Calculated properties

Cd3 O4 Zn1 (Pm) (shear strain of +3.6% between the [001] and [010] directions) was studied in GGA-PBEsol, where its strain energy E_s equals 1.112 meV/atom and its σ_shear equals 0.671 GPa.
The Mössbauer signal from 189Os nuclei in F6 Fr1 Os1 (R3̄m) was studied in r2SCAN meta-GGA, where its osmium isomer shift δ_IS (rel. to Ir-189 source) equals 0.20 mm/s.
Co3O5F (P2/m) was studied in r2SCAN+U, where its stiffness coefficient c46 equals 10.7 GPa.
O8 Ti1 Zr3 (P4̄3m) (5 GPa) was studied in TM (remark: doubtful), where its effective mass of electrons equals 2.77 m_0.
As measured, Rh1 Sn2 (I4/mcm) has a volume of 19.37 Å³/atom (diffraction). Within SCAN, Rh1 Sn2 (Fm3̄m) is found to have a volume of 21 Å^3/atom.
InGe2NbO8 (I-4m2) was studied in r2SCAN meta-GGA, where its frequency of the strongest Raman-active phonon equals 378 1/cm, its area % of the strongest Raman peak equals 18, its Raman efficiency dS/dΩ of the most intense line equals 100 ×10⁻⁹ per cm per sr, its total Raman scattering efficiency equals 570 ×10⁻⁹ per cm per sr and its average high-frequency dielectric constant ε_∞ equals 4.55.
Ca1 Ir1 La2 O6 (R3̄) (using the CaLa₂CoO₆ cell parameters) was studied in HSE12, where its largest atomic spin magnetic moment equals 0.730 Bohr magnetons.
A substitutional Hf impurity at the Ti site (HfTi) (site 1 of 5) in Al1 Ti1 (P3m1) (1 in every 20 substituted) was studied in HSE06 hybrid DFT, where its DOS near E_F (about ±0.4 eV) equals 0.605 states/eV per atom.
amorphous Ge30Nb26Ta24Hf20 oxide was studied in r2SCAN+rVV10 (remark: a learned potential made the glass; this method failed its lab check; its conductivities tend to be low), where its Allen-Feldman thermal conductivity at 100 K equals 0.354 W/mK, its Allen-Feldman thermal conductivity at 150 K equals 0.469 W/mK, its Allen-Feldman thermal conductivity at 200 K equals 0.551 W/mK, its Allen-Feldman thermal conductivity at 250 K equals 0.611 W/mK, its Allen-Feldman thermal conductivity at 400 K equals 0.716 W/mK and its Allen-Feldman thermal conductivity at 500 K equals 0.752 W/mK.
Within r2SCAN meta-GGA, Cu4 Sc3 Y1 (P4/mmm) is found to have an enthalpy of formation of -0.2 eV/atom.
Within DFT-LDA, VCrRu2 (P4/mmm) is found to have a net spin moment of 0.6 μB per atom.
Within r2SCAN meta-GGA, Al4 Cu1 Sc1 (Cmcm) is found to have a volume of 16 Å^3/atom.
Within HSE06 hybrid DFT, C11H11Cl2N3O3 (P-1) is found to have a computed E_gap of 3.5 eV.
F4 Ti1 (P1̄) was studied in r2SCAN+rVV10, where its electron effective mass for density of states calculations equals 33 m_0, its N_c at room temperature equals 4.8e+21 cm⁻³, its E_CB2 − E_CB1 equals 0.01 eV, its m_h* equals 11 m_0, its hole density-of-states effective mass equals 15 m_0 and its N_v at room temperature equals 1.5e+21 cm⁻³.
RbKNaAs (P-3m1) was studied in r2SCAN+rVV10, where its occupation n_4p per Rb atom equals 6.0, its occupied Rb 4p band center relative to the valence band maximum equals -12.12 eV, its occupation n_3p per K atom equals 6.0, its occupied K 3p band center relative to the valence band maximum equals -14.66 eV, its occupation n_4s per As atom equals 1.8 and its occupied As 4s band center relative to the valence band maximum equals -8.58 eV.
Co2 O5 Sr2 (Cm) was studied in r2SCAN+U, where its electric field gradient V_zz at Sr equals -2.59 ×10²¹ V/m², its (V_xx − V_yy)/V_zz at the Sr site equals 0.94, its Sr quadrupolar coupling magnitude equals 19.1 MHz and its maximum strontium nuclear quadrupole resonance (NQR) frequency equals 2.94 MHz.
Within r2SCAN meta-GGA, Ba3 In1 Pd1 (C2/m) is found to have an electric field gradient V_zz at Pd of 8.03 ×10²¹ V/m², a (V_xx − V_yy)/V_zz at the Pd site of 0.06, a Pd quadrupolar coupling magnitude of 128 MHz, a maximum palladium nuclear quadrupole resonance (NQR) frequency of 38.4 MHz, an electric field gradient V_zz at In of -11.7 ×10²¹ V/m² and a (V_xx − V_yy)/V_zz at the In site of 0.58.
A dilute N solute on O's site in BaNb4O6 (P4/mmm) was studied in r2SCAN meta-GGA (remark: with a chemical potential of -4.53 eV for the replaced atom), where its solution energy relative to the elemental solute equals -2.32 eV.
Within HSE06 hybrid DFT, O3 Po1 Ra1 (P2₁/m) is found to have a computed smallest valence-to-conduction band separation at the same k-point of 2.91 eV, a computed band gap with SOC of 2.74 eV and a computed smallest direct gap including spin–orbit coupling (SOC) of 2.76 eV.
Within r2SCAN meta-GGA, Cr1 Mo4 V4 (I4/mmm) is found to have a V atomic magnetic moment μ(V) of 0.44 Bohr magnetons, a Mo atomic magnetic moment μ(Mo) of -0.09 Bohr magnetons and a Cr atomic magnetic moment μ(Cr) of -1.47 Bohr magnetons.
Within r2SCAN+U, Ca3Mo2O7 (Cc) is found to have a volumetric mass density of 4.62 g/cm³ and an energy relative to the most stable decomposition products of 10 meV/atom.
O3 V1 Zn1 (C2/c) was studied in spin-polarised G0W0@HSE06 (with r2SCAN+U's spin-orbit coupling added), where its splitting between majority- and minority-spin CBMs (HSE06-based G0W0, SOC included) equals 0.50 eV, its G0W0(HSE06) quasiparticle gap including SOC equals 2.12 eV and its E(lowest empty d) − E_CBM (G₀W₀/HSE06 + SOC) equals 0.00 eV.
Within r2SCAN+rVV10, F5 K1 N1 (C2/m) is found to have an electric field gradient V_zz at K of 1.70 ×10²¹ V/m², a (V_xx − V_yy)/V_zz at the K site of 0.51, a K quadrupolar coupling magnitude of 2.48 MHz, a maximum potassium nuclear quadrupole resonance (NQR) frequency of 1.29 MHz, an electric field gradient V_zz at N of -13.3 ×10²¹ V/m² and a (V_xx − V_yy)/V_zz at the N site of 0.02.
YPd3Se4 (Pm-3n) was studied in r2SCAN+rVV10, where its enthalpy of formation equals -0.9 eV/atom.